Calculated properties

Compound; Space group; Case; experimental value; Functional; Remark; Result
Hg11Mg4S16V; Fmm2, #42; -; -; r2SCAN+rVV10; -; volume 24.5 Å³/atom
AsO4V; Pnna, #52; -; -; DFT (r2SCAN); -; "electrons per atom (filled shells, V 3d) 2.9; band centre from the valence band top (filled shells, V 3d) -3.98 eV; electrons per atom (filled shells, As 4s) 1.5; band centre from the valence band top (filled shells, As 4s) -7.34 eV; electrons per atom (filled shells, As 4p) 1.6; band centre from the valence band top (filled shells, As 4p) -4.26 eV"
C6H14Se5; C2, #5; pressurized to 3 GPa; -; HSE06+D3; -; volume 10.8 Å³/atom
F12Sb2Sr; P-1, #2; hole-type charge carriers; -; r2SCAN+SOC; The holes are so heavy that they may hop rather than move in bands, which the calculation assumes; "Seebeck coefficient at 600 K (doping 1e+18 per cm³) 885 μV/K; Seebeck coefficient at 600 K (doping 1e+19 per cm³) 686 μV/K; Seebeck coefficient at 600 K (doping 1e+20 per cm³) 488 μV/K; Seebeck coefficient at 600 K (doping 1e+21 per cm³) 291 μV/K"
Al2Ir3V; P4/mmm, #123; -; -; DFT (r2SCAN); -; volume 13.6 Å³/atom
InK2Te4Tl; I-42m, #121; -; -; r2SCAN+rVV10; -; "energy above hull 4 meV/atom; cohesive energy 2.88 eV/atom; density 5.52 g/cm³; formation energy with spin-orbit coupling -0.767 eV/atom"
FeGa2Mn; P4/mmm, #123; -; -; DFT (r2SCAN); metallic, and in good metals electrons carry most of the heat; "bulk over shear modulus 1.89; longitudinal sound speed 5.18 km/s; transverse sound speed 2.89 km/s; mean sound speed 3.22 km/s; Debye temperature 403 K; minimum lattice thermal conductivity 1.1 W/(m K)"
Ir3Pt3Zr10; P-62m, #189; -; -; DFT (r2SCAN); -; "elastic constant (C11) 227 GPa; elastic constant (C12) 141 GPa; elastic constant (C13) 129 GPa; elastic constant (C33) 232 GPa; elastic constant (C44) 37.9 GPa"
NbPo2H; R3m; sheet, 1 layer; -; MS-B86bl; -; surface electron affinity 3.20 eV
tetragonal BaSrTi2O6(110) [perovskite (100)]/tetragonal BaTe3(001) heterojunction; -; -; -; r2SCAN+rVV10 with HSE06 band edges; -; "valence offset (film less substrate) 0.218 eV; conduction offset (film less substrate) 2.14 eV"
Ca3Ga4Mg7; C2/m, #12; -; -; DFT (r2SCAN); metallic, and in good metals electrons carry most of the heat; "bulk over shear modulus 1.57; longitudinal sound speed 5.22 km/s; transverse sound speed 3.06 km/s; mean sound speed 3.39 km/s; Debye temperature 354 K; minimum lattice thermal conductivity 0.77 W/(m K)"
CuMgHg2GaTe5; C2; temperature: 300; -; DFT (r2SCAN); -; "lattice thermal conductivity in its best direction at 300 K by the Boltzmann equation in r2SCAN 0.85 W/(m K); mean lattice thermal conductivity with one isotope of each element at 300 K by the Boltzmann equation in r2SCAN 0.67 W/(m K); share of the heat-carrying phonons' scattering that is by four-phonon collisions at 300 K by the Boltzmann equation in r2SCAN 36.4 %; free path beyond which half of the heat is carried at 300 K by the Boltzmann equation in r2SCAN 6.8 nm; lattice thermal conductivity along a at 300 K by the Boltzmann equation in r2SCAN 0.78 W/(m K); lattice thermal conductivity along b at 300 K by the Boltzmann equation in r2SCAN 0.34 W/(m K)"
Al4Li3Rh2; P-3m1, #164; -; -; DFT (r2SCAN); -; "reflectance (450 nm) 51 %; reflectance (550 nm) 54 %; reflectance (633 nm) 68 %; reflectance (650 nm) 71 %"
C16H14ClNO4; P-1, #2; -; -; r2SCAN+rVV10; -; formation energy -0.23 eV/atom
BiBO3; P21/c; holes; -; r2SCAN+SOC; -; "highest power factor over relaxation time (300 K) 4.7 ×10¹⁰ W/(m K² s); highest power factor over relaxation time (600 K) 14 ×10¹⁰ W/(m K² s); highest power factor over relaxation time (900 K) 23 ×10¹⁰ W/(m K² s)"
Na5O5Sb; C2/c, #15; -; -; DFT (r2SCAN); -; "hole mass (at 7° from the normal to the bc plane) 4.8 m_e; hole mass (at 7° from c) 31 m_e"
KRbLiVTe4; I-4; -; -; r2SCANh; -; volume 37.8 Å³/atom
CrSnO2; P63/mmc; -; -; optB88-vdW+U; -; net magnetic moment 0.75 μB/atom
In0.0625Al0.9375As0.0625P0.9375/In0.25Al0.625Ga0.125P heterojunction on a (001) GaAs substrate; -; -; -; HSE06+SOC; -; "electron barrier from the first layer into the second 0.201 eV; hole barrier from the first layer into the second -0.099 eV; calculated first layer's gap 1.919 eV; calculated second layer's gap 2.020 eV"
NbRuB; Pmma; (311) surface, ending in RuB over 2 B; -; DFT (r2SCAN); -; tensile surface stress averaged over directions 3.2 N/m
GeSr2Zn; P21/m, #11; -; -; DFT (r2SCAN); -; "field gradient Vzz (Zn) 11.8 ×10²¹ V/m²; field gradient's asymmetry (Zn) 0.19; quadrupole coupling size (Zn) 34.9 MHz; highest NQR line (Zn) 10.4 MHz; field gradient Vzz (Ge) -2.22 ×10²¹ V/m²; field gradient's asymmetry (Ge) 0.26"
F6GaK2Li; Fm-3m, #225; potassium on the lithium site; -; r2SCAN with HSE06 band edges; further charges may be stable; "transition level above valence band (+1/0) 2.15 eV; transition level below conduction band (+1/0) 6.88 eV"
tellurite (tellurium dioxide); -; -; "density = 5.749 g/cm³ (tellurite, from unit cell), formation enthalpy = -77.1 kcal/mol (tellurite); TeO2 (P41212): cohesive energy = 3.57 eV per atom (heats of formation)"; r2SCAN+rVV10; -; "energy above hull 7 meV/atom; cohesive energy 3.85 eV/atom; density 5.80 g/cm³; formation energy with spin-orbit coupling -1.095 eV/atom"
chalcopyrite copper indium sulfide; I-42d, #122; -; -; DFT (r2SCAN); signs depend on the cell's orientation; "piezoelectric stress coefficient (e14) 0.22 C/m²; piezoelectric stress coefficient (e36) 0.31 C/m²"
silicon disulfide; C2/c, #15; -; SiS2 (I-42d): volume = 21.34 Å³/atom (diffraction); DFT (r2SCAN); -; volume 21.8 Å³/atom
CsCl-type cesium iodide; -; -; formation enthalpy = -83.9 kcal/mol (298 K); DFT (r2SCAN); -; formation energy -1.78 eV/atom
BaCuS3; P21, #4; -; -; r2SCAN+rVV10; -; "shear modulus 15.4 GPa; Young's modulus 41.7 GPa; Poisson ratio 0.35; density 4.11 g/cm³; hydrostatic bulk modulus 47.1 GPa; universal anisotropy index 0.74"
glassy PbO-Al2O3-La2O3-TeO2 (22.4 mol% PbO, 8.8 mol% Al2O3 and 8.8 mol% La2O3, balance TeO2); -; -; -; r2SCAN+rVV10; a learned potential made the glass; "Cahill-Pohl minimum thermal conductivity at 300 K 0.55 W/(m K); Cahill-Pohl minimum thermal conductivity at high temperature 0.57 W/(m K); longitudinal speed of sound 3.16 km/s; transverse speed of sound 1.74 km/s"
S9Sb8Se3; P-1, #2; sulfur on the antimony site, 2i site at (0.36, 0.17, 0.47); -; r2SCAN+rVV10 with HSE06 band edges; -; "transition level above valence band (+1/-1) 0.56 eV; transition level below conduction band (+1/-1) 1.12 eV"
LaRh2Ir; R-3m; -; -; DFT (r2SCAN); -; "unscreened plasma energy of free electrons 3.17 eV; least unscreened plasma energy over polarisations 3.03 eV; lowest plasmon 10.28 eV; plasmonic quality −ε1/ε2 at 633 nm 0.31; sunlight absorbed by an opaque piece 35 %; daylight through a 10 nm film 17 %"
Rb3S4Ta; Pnma, #62; -; -; r2SCAN+rVV10; -; "energy above hull 0.0 meV/atom; cohesive energy 4.39 eV/atom; density 3.73 g/cm³; formation energy with spin-orbit coupling -1.499 eV/atom"
AsBiLa2; P63/mmc, #194; -; -; r2SCAN+rVV10; -; "quadrupole coupling size (Bi) 5.26 MHz; highest NQR line (Bi) 0.877 MHz; field gradient Vzz (As) -0.23 ×10²¹ V/m²; field gradient's asymmetry (As) 0.00; quadrupole coupling size (As) 1.72 MHz; highest NQR line (As) 0.859 MHz"